{"compound": "C8H20N22O6", "space_group": "P-1", "method": "HSE", "theoretical smallest direct band-gap energy Eg,dir [eV]": 4.07, "theoretical SOC-corrected band gap [eV]": 4.02}
{"compound": "KBr4", "space_group": "P-1", "method": "r2SCAN+rVV10", "theoretical smallest direct band-gap energy Eg,dir [eV]": 2.12}
{"compound": "AuIn2PuO8", "space_group": "C2/m", "method": "r²SCAN", "theoretical smallest direct band-gap energy Eg,dir [eV]": 0.80, "theoretical SOC-corrected band gap [eV]": 0.75}
{"compound": "CuGePS", "space_group": "R3m", "method": "HSE06+D3", "theoretical smallest direct band-gap energy Eg,dir [eV]": 0.90, "theoretical density [g/cc]": 4.55, "decomposition energy ΔEd (compound minus competing phases) [meV/atom]": -14}
{"compound": "Ba3(PO4)2", "space_group": "P21/c", "method": "HSE", "theoretical smallest direct band-gap energy Eg,dir [eV]": 5.87, "theoretical SOC-corrected band gap [eV]": 5.81}
{"compound": "Ti2P4TeSe11", "space_group": "P1", "method": "r2SCANh", "theoretical smallest direct band-gap energy Eg,dir [eV]": 1.87, "theoretical SOC-corrected band gap [eV]": 1.79, "theoretical density [g/cc]": 3.71, "decomposition energy ΔEd (compound minus competing phases) [meV/atom]": 17}
{"compound": "Rb2NpCl4F2", "space_group": "C2/m", "method": "HSE", "theoretical smallest direct band-gap energy Eg,dir [eV]": 3.83}
{"compound": "SiC", "space_group": "Pbca", "method": "HSE", "theoretical smallest direct band-gap energy Eg,dir [eV]": 3.43, "theoretical density [g/cc]": 3.18, "decomposition energy ΔEd (compound minus competing phases) [meV/atom]": 58, "measured": "SiC (6H, P63mc): density 3.21 g/cm³; SiC (cubic, F-43m): smallest direct gap 6.0 eV (300 K)"}
{"compound": "cubic Ag3PO4", "system": "using the r²SCAN-relaxed structure", "method": "an optimally tuned hybrid with spin-orbit coupling", "theoretical smallest direct band-gap energy Eg,dir [eV]": 3.36}
{"compound": "YScCr2O6", "space_group": "R3", "method": "HSE", "theoretical smallest direct band-gap energy Eg,dir [eV]": 4.68}
{"compound": "Ba2Sc2O5", "space_group": "Ima2", "method": "HSE", "theoretical smallest direct band-gap energy Eg,dir [eV]": 4.21}
{"compound": "Cu2HgGeSe3S", "space_group": "Cm", "method": "HSE", "theoretical smallest direct band-gap energy Eg,dir [eV]": 0.68, "theoretical density [g/cc]": 6.15, "decomposition energy ΔEd (compound minus competing phases) [meV/atom]": 6}
{"compound": "LiCu3Ti2O6", "space_group": "C2/m", "method": "HSE", "theoretical smallest direct band-gap energy Eg,dir [eV]": 2.53}
{"compound": "Fr2AgAlI6", "space_group": "Fm-3m", "method": "HSE", "theoretical smallest direct band-gap energy Eg,dir [eV]": 0.82, "theoretical SOC-corrected band gap [eV]": 0.50, "theoretical direct band gap with SOC [eV]": 0.50}
{"compound": "W2MoS6", "space_group": "P3m1", "method": "HSE", "theoretical smallest direct band-gap energy Eg,dir [eV]": 1.92, "theoretical SOC-corrected band gap [eV]": 1.26}
{"compound": "Ba2YScS5", "space_group": "Cmc21", "method": "HSE", "theoretical smallest direct band-gap energy Eg,dir [eV]": 2.97, "theoretical SOC-corrected band gap [eV]": 2.72}
{"compound": "C3H8CoN2O6", "space_group": "P212121", "method": "HSE", "theoretical smallest direct band-gap energy Eg,dir [eV]": 4.84}
{"compound": "CoU2F10·8H2O", "space_group": "P21/c", "method": "HSE", "theoretical smallest direct band-gap energy Eg,dir [eV]": 3.52}
{"compound": "Fe3At8", "space_group": "C2/m", "method": "r2SCAN+rVV10", "theoretical smallest direct band-gap energy Eg,dir [eV]": 0.94, "theoretical SOC-corrected band gap [eV]": 0.57}
{"compound": "InBO3", "space_group": "P6322", "method": "HSE", "theoretical smallest direct band-gap energy Eg,dir [eV]": 5.14, "theoretical SOC-corrected band gap [eV]": 4.25, "theoretical density [g/cc]": 5.43, "decomposition energy ΔEd (compound minus competing phases) [meV/atom]": 47, "measured": "InBO3 (calcite type, R-3c): band gap 5.3 eV (powder)"}
{"compound": "Sr2CuO2Se", "space_group": "P4/mmm", "method": "HSE", "theoretical smallest direct band-gap energy Eg,dir [eV]": 1.85}
{"compound": "GeTe2O6", "space_group": "C2/c", "method": "r²SCAN", "theoretical smallest direct band-gap energy Eg,dir [eV]": 4.01, "theoretical SOC-corrected band gap [eV]": 3.79}
{"compound": "BiCdO2Cl", "space_group": "P21/m", "method": "vdW-DF-cx", "theoretical smallest direct band-gap energy Eg,dir [eV]": 3.15}
{"compound": "Cs2BeBr4", "space_group": "P21/m", "method": "r2SCAN+rVV10", "theoretical smallest direct band-gap energy Eg,dir [eV]": 5.16}
{"compound": "Ga2SbP", "space_group": "I-42d", "method": "HSE", "theoretical smallest direct band-gap energy Eg,dir [eV]": 1.60}
{"compound": "Dy4GaSbS9", "space_group": "Aea2", "method": "r2SCAN+rVV10", "remark": "4f levels left out", "theoretical smallest direct band-gap energy Eg,dir [eV]": 2.63, "measured": "band gap 2.58 eV (orthorhombic)"}
{"compound": "HfGeO4", "space_group": "Cmcm", "method": "r2SCANh", "theoretical smallest direct band-gap energy Eg,dir [eV]": 4.89, "theoretical density [g/cc]": 6.77, "decomposition energy ΔEd (compound minus competing phases) [meV/atom]": 160}
{"compound": "Sr2Ru2O7", "space_group": "Ima2", "method": "HSE", "theoretical smallest direct band-gap energy Eg,dir [eV]": 1.58}
{"compound": "LiCd2InS4", "space_group": "Cm", "method": "HSE", "theoretical smallest direct band-gap energy Eg,dir [eV]": 2.34, "theoretical SOC-corrected band gap [eV]": 2.33}
{"compound": "CeAg2Sc2S6", "space_group": "C2/m", "method": "HSE", "theoretical smallest direct band-gap energy Eg,dir [eV]": 1.92, "theoretical SOC-corrected band gap [eV]": 1.76}
{"compound": "scheelite-type YVO4", "method": "HSE", "theoretical smallest direct band-gap energy Eg,dir [eV]": 4.40, "theoretical SOC-corrected band gap [eV]": 4.40, "measured": "YVO4 (I41/amd): band gap 3.8 eV, optical gap 3.7 eV (powder, 295 K, inflection point of the photoluminescence excitation edge)"}
{"compound": "AgAuF6", "space_group": "R-3", "method": "r²SCAN", "theoretical smallest direct band-gap energy Eg,dir [eV]": 1.07, "theoretical SOC-corrected band gap [eV]": 0.80}